First-principles data

formula & space group & system & method & remark & result & experiment \\
\hline
YBO2Se & Cmc21 & (110) surface, ending in Se over Y & r²SCAN & - & azimuthally averaged tensile surface stress 0.6 N/m & - \\
Ba4Hg3In & I4/mmm, tetragonal & - & r²SCAN & - & reflectance trough wavelength 390 nm; reflectance at the local minimum of the reflection spectrum 48 % & - \\
Na2ErSbS4 & P2/m, monoclinic & - & r²SCAN shifted to the HSE06 gap & 4f levels left out & theoretical E_onset − Eg 0.27 eV; direct absorption edge (α = 10 μm⁻¹) 3.04 eV; α_dir(589 nm) 0.00 per μm; ideal PCE at 0.5 μm absorber thickness (direct transitions only) 12.7 % & - \\
amorphous Si59Sr33Ca8 oxynitride with 49% N & - & - & r²SCAN+rVV10 & a learned potential made the glass & mass density (ρ) 3.48 g/cm³ & - \\
HfZrNbTe6 & P3m1, trigonal & (0001) in-plane biaxial strain of +0.8% & r²SCAN+rVV10 & - & wavenumber of the lowest-lying optical phonon at the Brillouin zone centre (negative if imaginary) 19.72 cm-1 & - \\
BaAgAuSiTe4 & C2 & - & r²SCAN+rVV10 & - & effective mass of conduction electrons along a direction inclined 13° to the reciprocal lattice vector a* 0.36 mₑ; electron effective mass along b 0.44 mₑ; electron m* at 13° relative to the c axis 0.64 mₑ & - \\
CoPdSn4 & R-3m, rhombohedral & - & r²SCAN & - & K0 96 GPa & - \\
PaCoGe & Pnma, orthorhombic & - & perturbation theory (r²SCAN) & - & optical dielectric constant (AMSET input) 39.1 & - \\
KAgSn2I6 & R3, rhombohedral & - & r²SCAN+rVV10 & - & 5p-projected electron count per Sn site in the occupied bands 1.7; 5p-projected electron count per I site in the occupied bands 5.4; I 5p-band center vs. VBM (occupied states) -2.51 eV & - \\
BiO2 & C2/c, monoclinic & - & GGA-PBEsol & - & average volume per atom 14.1 Å³/atom & volume = 13.98 Å³/atom (diffraction) \\
Sc4HfCo5 & P4/mmm, tetragonal & - & r²SCAN & - & K0 111 GPa & - \\
ScZr4Ti3Fe16 & P-43m, cubic & - & r²SCAN & - & magnetic moment per atom 1.14 μ_B/atom & - \\
Na4LiVI8 & Cmmm, orthorhombic & - & r²SCAN+U+rVV10 & - & energy above hull (E_hull) 29 meV atom⁻¹; calculated density 3.98 g/cm³; formation enthalpy with spin-orbit coupling -1.159 eV per atom & - \\
PbS3O10 & Pbcn, orthorhombic & - & r²SCAN & - & average electron effective mass 1.20 mₑ & - \\
AuRuTe4 & P2/m, monoclinic & - & r²SCAN+rVV10 & - & plasma frequency ωp 2.16 eV; square root of the mean-square Fermi velocity 3.52 ×10⁵ m/s; resistivity–mean free path product (ρλ) 39.3 ×10⁻¹⁶ Ω m²; lowest Drude plasma frequency 1.15 eV; maximum Drude plasma frequency 3.17 eV; electrical resistivity times electron mean free path (ρ·λ) for transport along the best axis 19.1 ×10⁻¹⁶ Ω m² & - \\
ordered ZnIn0.5Ga1.5 & C2/m, monoclinic & - & r²SCAN & - & 4s-projected electron count per Ga site in the occupied bands 1.3; centroid of the occupied Ga 4s PDOS (EF = 0) -6.13 eV; 4p-projected electron count per Ga site in the occupied bands 2.3; centroid of the occupied Ga 4p PDOS (EF = 0) -3.71 eV & - \\
Tl2Y2HfSe6 & C2/m, monoclinic & - & r²SCAN+rVV10 & - & principal EFG component Vzz at the Tl site -7.10 ×10²¹ V/m²; quadrupole asymmetry parameter for thallium 0.04; principal EFG component Vzz at the Y site 0.74 ×10²¹ V/m²; quadrupole asymmetry parameter for yttrium 0.25; principal EFG component Vzz at the Hf site -2.78 ×10²¹ V/m²; quadrupole asymmetry parameter for hafnium 0.49 & - \\
Y2PtSi3 & Imm2, orthorhombic & - & r²SCAN & - & reflectance (λ = 450 nm) 48 %; reflectance (λ = 550 nm) 47 %; reflectance (λ = 633 nm) 47 %; reflectance (λ = 650 nm) 48 % & - \\
Ni5Pd2Zn & I4/mmm, tetragonal & - & MACE-MPA-0 (machine-learned potential) & without LO-TO splitting & highest Γ-point phonon frequency 233 cm-1 & - \\
GdSn3 & P4/mmm, tetragonal & - & HSE06 & - & magnetic moment per atom 0.00 μ_B/atom & - \\
ScAlO3(100) with a ZnSe(110) overlayer & - & - & r²SCAN+rVV10 & - & work of separation 0.55 J m⁻²; d_min (film–substrate) 1.98 angstrom; dipole potential step across the interface 0.81 eV & - \\
double perovskite Sr2GdIrO6 & - & - & r²SCAN & - & Gd NQCC (absolute value) 51.5 MHz; maximum gadolinium nuclear quadrupole resonance (NQR) frequency 28.9 MHz & - \\
B3 AlP & - & - & r²SCAN & - & ΔHf -0.75 eV per atom & formation enthalpy = -39.8 kcal/mol (298 K) \\
LaNb6Sn5 & R-3m, rhombohedral & - & r²SCAN & - & unscreened Drude plasma energy 1.95 eV; minimum unscreened plasma energy over polarizations 0.99 eV; lowest plasmon energy 16.57 eV; opaque-surface solar absorptance α_sol 46 %; visible light transmission (VLT) through a 10 nm film 24 %; hyperbolic window width 0.00 eV & - \\